Simulation summary

Crystal & Symmetry & Theory & Remark & Result & experimental value \\
\hline
ZnMn2F6 & P42/mnm & r²SCAN+U & - & Néel temperature TN 13 K; magnetic ordering temperature in the mean-field approximation 30 K; Curie-Weiss temperature θCW -30 K; spin-wave bandwidth 3.1 meV; largest spin-wave velocity 1.2 km s⁻¹; spin-wave velocity along the slowest direction 0.06 km s⁻¹ & - \\
zinc cobalt fluoride ZnCoF4 & C2/c & r²SCAN+U & - & Néel temperature TN 7.7 K; magnetic ordering temperature in the mean-field approximation 12 K; Curie-Weiss temperature θCW -14 K; spin-wave bandwidth 2.3 meV; largest spin-wave velocity 0.89 km s⁻¹; spin-wave velocity along the slowest direction 0.38 km s⁻¹ & - \\
chromium vanadium molybdenum oxide CrVMoO7 & P-1 & r²SCAN+U & - & Néel temperature TN 19 K; magnetic ordering temperature in the mean-field approximation 39 K; Curie-Weiss temperature θCW 0.93 K; spin-wave bandwidth 8.5 meV; largest spin-wave velocity 2.9 km s⁻¹ & Néel temperature = 26.5 K (for Cr, of the Cr moments, from the heat capacity, on a pressed pellet) \\
silver chromium zirconium sulfide AgCrZrS4 & Imma & r2SCAN & - & Néel temperature TN 63 K; magnetic ordering temperature in the mean-field approximation 108 K; Curie-Weiss temperature θCW 43 K; spin-wave bandwidth 35 meV; largest spin-wave velocity 4.8 km s⁻¹; spin-wave velocity along the slowest direction 3.2 km s⁻¹ & - \\
zirconium vanadium oxide ZrVO4 & Cmmm & r²SCAN+U & - & Néel temperature TN 15 K; magnetic ordering temperature in the mean-field approximation 74 K; Curie-Weiss temperature θCW 68 K; spin-wave bandwidth 84 meV; largest spin-wave velocity 2.9 km s⁻¹ & - \\
V-Al compound V5Al2 & C2/m & r2SCAN & The state that began with all its spins parallel has moments of quite other sizes and reversed spins on V3, and lies 24 meV per spin above this order in r2SCAN, which is far less than spins in those directions do in the model. So its spins don't follow the model, and none of these values can be relied on & Néel temperature TN 439 K; magnetic ordering temperature in the mean-field approximation 666 K; Curie-Weiss temperature θCW -882 K; spin-wave bandwidth 418 meV; largest spin-wave velocity 120 km s⁻¹; spin-wave velocity along the slowest direction 61 km s⁻¹ & - \\
beryllium vanadium fluoride BeVF4 & Cmcm & r²SCAN+U & - & Néel temperature TN 10 K; magnetic ordering temperature in the mean-field approximation 47 K; Curie-Weiss temperature θCW -48 K; spin-wave bandwidth 8.2 meV; largest spin-wave velocity 4.0 km s⁻¹; spin-wave velocity along the slowest direction 0.30 km s⁻¹ & - \\
BaFe2Se4 & I4/m & r2SCAN & - & Néel temperature TN 400 K; magnetic ordering temperature in the mean-field approximation 1870 K; Curie-Weiss temperature θCW -2090 K; spin-wave bandwidth 227 meV; largest spin-wave velocity 100 km s⁻¹; spin-wave velocity along the slowest direction 28 km s⁻¹ & - \\
Sc-Zr-Zn compound Sc3Zr2Zn & P4/mmm & r2SCAN & The state that began with all its spins parallel has lost its moments, and lies 5.1 meV per spin above this order in r2SCAN, which is far less than parallel spins do in the model. So its spins don't follow the model, and none of these values can be relied on & Néel temperature TN 137 K; magnetic ordering temperature in the mean-field approximation 179 K; spin-wave bandwidth 213 meV & - \\
calcium scandium molybdenum oxide CaSc2MoO6 & P1 & r²SCAN+U & - & Néel temperature TN 8.0 K; magnetic ordering temperature in the mean-field approximation 10 K; Curie-Weiss temperature θCW -4.6 K; spin-wave bandwidth 3.1 meV; largest spin-wave velocity 1.3 km s⁻¹; spin-wave velocity along the slowest direction 0.90 km s⁻¹ & - \\
cubic perovskite CuLaO3 & - & r2SCAN & The state that began with all its spins parallel has lost its moments, and lies 52 meV per spin above this order in r2SCAN, which is far less than parallel spins do in the model. So its spins don't follow the model, and none of these values can be relied on & Néel temperature TN 646 K; magnetic ordering temperature in the mean-field approximation 857 K; Curie-Weiss temperature θCW -875 K; spin-wave bandwidth 520 meV; largest spin-wave velocity 190 km s⁻¹ & - \\
Ca2NiO6Po & P21/c & r²SCAN+U & - & Néel temperature TN 32 K; magnetic ordering temperature in the mean-field approximation 52 K; Curie-Weiss temperature θCW -75 K; spin-wave bandwidth 20 meV; largest spin-wave velocity 12 km s⁻¹ & - \\
AsCsNiO4 & R-3 & r²SCAN+U & - & Néel temperature TN 13 K; magnetic ordering temperature in the mean-field approximation 29 K; Curie-Weiss temperature θCW -8.0 K; spin-wave bandwidth 9.7 meV; largest spin-wave velocity 3.9 km s⁻¹ & - \\